Formula; Symmetry; Method; Result; measured
AuCa2LiP2; P-6m2; HSE06 hybrid DFT; theoretical least direct gap 0.37 eV; -
Sr2CaWO6; P21/c; HSE06 hybrid DFT; "theoretical least direct gap 4.70 eV; theoretical band gap with spin-orbit coupling 4.61 eV"; optical gap = 3.6 eV (at room temperature, from the onset of optical absorption), band gap = 3.6 eV (powder, diffuse reflectance)
ZnBrCl; I212121; r²SCAN+rVV10; theoretical least direct gap 4.13 eV; -
FeCa9O10; R-3m; r²SCAN+U; theoretical least direct gap 3.06 eV; -